Computed values

| crystal | space group | system | method | remark | result | experimental value |
|---|---|---|---|---|---|---|
| trigonal SrScPt2Zn2 | #164 | - | r²SCAN | - | states at Fermi level with spin-orbit coupling 0.65 per eV per atom | - |
| tetragonal BaCdSb2 | #139 | - | r²SCAN+rVV10 | - | states at Fermi level with spin-orbit coupling 0.14 per eV per atom | - |
| HgTe | F-43m | Ge substituting for Te, 1 in 27 | LDA | doubtful | net spin moment of the cell 0.010 μB | - |
| MgZn2S3 | Cmc21 | electrons | r²SCAN with spin–orbit coupling | - | Seebeck coefficient at 600 K (doping 1e+18 per cm³) -397 μV/K; Seebeck coefficient at 600 K (doping 1e+19 per cm³) -208 μV/K; Seebeck coefficient at 600 K (doping 1e+20 per cm³) -68 μV/K | - |
| amorphous B62H21Si17 at 2.170 g/cm³ | - | - | r²SCAN+rVV10 | a learned potential made the glass | Young's modulus 168.998 GPa; mean coordination 5.556; mean bond length 1.869 Å; formation energy 0.169 eV/atom; pressure 2.979 GPa | - |
| Y4MgS7 | Cm | - | r²SCAN | - | electron density of states mass 0.81 m_e; effective density of conduction states at 300 K 1.8e+19 per cm³; distance to the next conduction band 0.53 eV; hole mass 0.77 m_e; hole density of states mass 1.0 m_e; effective density of valence states at 300 K 2.6e+19 per cm³ | - |
| triclinic CoSc2VN4 | #1 | - | r²SCAN | - | net magnetic moment 0.0 μB/atom | - |
| monoclinic LiNdP4O12 (lithium neodymium tetraphosphate) | #15 | - | r²SCAN | - | hole mass (at 8° from the normal to the bc plane) 29 m_e; hole mass (at 8° from c) 43 m_e | - |
| layered lithium chromium oxide | - | -0.8% uniaxial strain along [0001] | GGA-PBEsol | not the ground state | lattice constant a 2.916 Å; lattice constant c 14.07 Å; density 4.373 g/cm³; mean distance to the nearest neighbour 2.021 Å; shortest distance from Li to its first shell of neighbours 2.120 Å; longest distance from Li to its first shell of neighbours 2.120 Å | unstrained LiCrO2 (layered, R-3m): a = 2.896, c = 14.34 Å |
| CsLiGaI3 | P21/m | - | r²SCAN+rVV10 | - | formation energy -1.1 eV/atom | - |
| orthorhombic Sb2O3 (antimony(III) oxide) | #56 | antimony-site tin (Sn_Sb) | r²SCAN with HSE06 band edges | - | transition level above valence band (0/-1) 0.99 eV; transition level below conduction band (0/-1) 2.20 eV | - |
| monoclinic Al(OH)2I·2H2O | #15 | - | r²SCAN+rVV10 | - | volume 12 Å³/atom | volume = 12.00 Å³/atom (296 K, diffraction) |
| orthorhombic Y5AlSi5 | #63 | - | r²SCAN | - | colour CIELAB (L*) 75; colour CIELAB (a*) -2; colour CIELAB (b*) 2; colour CIELAB (C*) 3 | - |
| NiAs-type scandium monotelluride | - | +2% uniaxial strain along [1-100], other dimensions held | LDA | - | lowest optical phonon at the zone centre (negative if imaginary) 121.0 cm⁻¹ | - |
| amorphous (Nb2O5)0.348(HfO2)0.435(Ta2O5)0.101(TiO2)0.116 | - | - | r²SCAN+rVV10 | a learned potential made the glass; this method failed its lab check; its conductivities tend to be low | Allen-Feldman thermal conductivity (100 K) 0.359 W/(m K); Allen-Feldman thermal conductivity (150 K) 0.491 W/(m K); Allen-Feldman thermal conductivity (200 K) 0.589 W/(m K); Allen-Feldman thermal conductivity (250 K) 0.661 W/(m K); Allen-Feldman thermal conductivity (400 K) 0.784 W/(m K); Allen-Feldman thermal conductivity (500 K) 0.825 W/(m K) | - |
| tetragonal Cu2GaAl3 | #115 | - | r²SCAN+rVV10 | - | volume 16 Å³/atom | - |
| orthorhombic ScPtSi3 | #65 | - | r²SCAN | - | wavelength (dip in reflectance) 540 nm; reflectance (dip in reflectance) 47 % | - |
| La6As5P | C2/m | - | r²SCAN+rVV10 | - | elastic constant (C44) 58.7 GPa; elastic constant (C55) 58.5 GPa; elastic constant (C66) 45.7 GPa; elastic constant (C15) -18.0 GPa; elastic constant (C25) 18.1 GPa; elastic constant (C35) 0.0 GPa | - |
| orthorhombic Ba2PdF6 | #64 | - | r²SCAN | - | formation energy -3.3 eV/atom | - |
| orthorhombic Fe2Rh3Pt3 | #47 | - | r²SCAN | - | net magnetic moment 1.1 μB/atom | - |
| trigonal SrZrWO6 | #163 | electron carriers | r²SCAN with spin–orbit coupling | The electrons are so heavy that they may hop rather than move in bands, which the calculation assumes | Seebeck coefficient at 600 K (doping 1e+18 per cm³) -789 μV/K; Seebeck coefficient at 600 K (doping 1e+19 per cm³) -591 μV/K; Seebeck coefficient at 600 K (doping 1e+20 per cm³) -393 μV/K; Seebeck coefficient at 600 K (doping 1e+21 per cm³) -199 μV/K | - |
| rhombohedral PtAg6 | #166 | - | r²SCAN | - | mean interband ε2 from 800 to 2500 nm 25 | - |
| Al4Si3O12 | C2/c | - | r²SCAN | - | volume 9 Å³/atom | - |
| post-aragonite calcium carbonate | - | at 2 GPa | GGA-PBEsol | doubtful | hole mass (harmonic mean over directions) 1.339 m_e | - |
| orthorhombic Pt2HfSi | #63 | - | r²SCAN | - | nearest neighbours (Pt–Si) 2.43 Å; nearest neighbours (Hf–Si) 2.73 Å | - |
| monoclinic KAlGeSe3 | #11 | - | r²SCAN+rVV10 | - | formation energy -0.9 eV/atom | - |
| cubic HfTcFeSb | #216 | - | r²SCAN | - | electron density of states mass 13 m_e; effective density of conduction states at 300 K 1.2e+21 per cm³; distance to the next conduction band 0.00 eV; hole mass 0.35 m_e; hole density of states mass 0.67 m_e; effective density of valence states at 300 K 1.4e+19 per cm³ | - |
| monoclinic Nb2Te | #12 | - | r²SCAN | - | unscreened plasma energy of free electrons 2.15 eV; least unscreened plasma energy over polarisations 1.91 eV; lowest plasmon 20.68 eV; sunlight absorbed by an opaque piece 44 %; daylight through a 10 nm film 21 %; width of hyperbolic range 0.00 eV | - |
| Ni2Co3O8 | P-1 | - | r²SCAN+U | - | largest spin moment within a sphere 1.50 μB | - |
| chalcopyrite silver aluminium selenide | #122 | (110) facet | r²SCAN | - | surface energy 0.4 J/m2 | - |
| monoclinic Y6PdTe5 | #12 | - | r²SCAN+rVV10 | - | unscreened plasma energy of free electrons 1.55 eV; least unscreened plasma energy over polarisations 1.43 eV; lowest plasmon 15.46 eV; sunlight absorbed by an opaque piece 61 %; daylight through a 10 nm film 60 %; width of hyperbolic range 0.00 eV | - |
| tetragonal Y5Rh2Pd | #140 | - | r²SCAN | - | magnetisation 0.036 T; spin polarisation at Fermi level -11 % | - |